DFT results

We ran MACE-MPA-0 (machine-learned potential) on tetragonal Hf1 Mo1 Si4 Ti4 (space group P4/m) (uniaxially strained by +1.2% along [110]) and found that its volume is 15 Å³/atom. When tetragonal As2 Cd1 Cs2 Mg1 (space group P-4m2) is calculated with LDA, the volume is 29 Å³/atom. When monoclinic Ag2 Ga2 S3 Te1 (space group C2) (+1.5% biaxial strain parallel to (010)) is calculated with PBEsol, the volume is 23 Å³/atom. When orthorhombic P1 Se1 Sn1 (space group Pnna) (-3% biaxial strain parallel to (001)) is calculated with r2SCAN+rVV10, the volume is 27 Å³/atom. We ran PBEsol on monoclinic Ag3 In2 Sc1 Se6 (space group C2/m) and found that its volume is 27 Å³/atom. We ran PET-OMAD-S (machine-learned potential) on orthorhombic Cu1 Ir2 Zr3 (space group Cmmm) and found that its volume is 17 Å³/atom. We ran r2SCAN+U on trigonal Co1 Mn1 O6 Pt1 (space group P-31c) and found that its volume is 9 Å³/atom. When ZnAc2O4 (space group I4/mmm) (-1% biaxial strain in the (001) plane) is calculated with r2SCAN, the volume is 15 Å³/atom. When trigonal Bi1 Ge1 La1 N2 O2 (space group P3m1) is calculated with r2SCAN, the volume is 18 Å³/atom. We ran r2SCAN on monoclinic Bi3 C3 Nb2 Sc4 (space group C2/c) and found that its volume is 18 Å³/atom. We ran PET-MAD-S 1.6 (machine-learned potential) on orthorhombic Cd1 Cu2 Sn1 Te4 (space group Aem2) and found that its volume is 30 Å³/atom. When Ti4NiGaN2 (space group P-6m2) is calculated with r2SCAN, the volume is 12 Å³/atom. We ran r2SCAN on tetragonal Ca1 Cu4 P2 (space group P42/mnm) and found that its volume is 14 Å³/atom. We ran r2SCAN on hexagonal Ge1 Sc1 Ta1 (space group P-62m) and found that its volume is 19 Å³/atom. We ran r2SCAN+rVV10 on tetragonal B1 Fe1 La1 (space group P4/nmm) and found that its volume is 18 Å³/atom. We ran r2SCAN on orthorhombic Hf1 Pd2 Pt1 (space group Cmcm) and found that its volume is 16 Å³/atom. We ran LDA on tetragonal Mg1 Te2 Zn1 (space group P-4m2) (+1.5% biaxial strain parallel to (100)) and found that its volume is 30 Å³/atom. Experiment gives unstrained In3 S4 (Fd-3m) a volume of 22.02 Å³/atom (diffraction). When cubic In3 S4 (space group Fd-3m) (-1% biaxial strain parallel to (001)) is calculated with r2SCAN, the volume is 24 Å³/atom. When Ti5Pd (space group Cmmm) is calculated with PET-OMAD-S (machine-learned potential), the volume is 16 Å³/atom. We ran r2SCAN+D3(BJ) on monoclinic Bi1 Sb3 Se6 (space group Pm) and found that its volume is 28 Å³/atom. When monoclinic Ag1 Br5 K1 Sb1 (space group C2/c) is calculated with r2SCAN+rVV10, the volume is 33 Å³/atom. We ran r2SCAN on tetragonal Br2 Cu1 F1 Tl1 (space group P4/mmm) and found that its volume is 22 Å³/atom. When trigonal Ni1 Pd2 (space group P-3m1) is calculated with PET-OMat-S (machine-learned potential), the volume is 14 Å³/atom. When trigonal Cd1 Na2 S1 Te1 (space group P3m1) is calculated with PBEsol, the volume is 26 Å³/atom.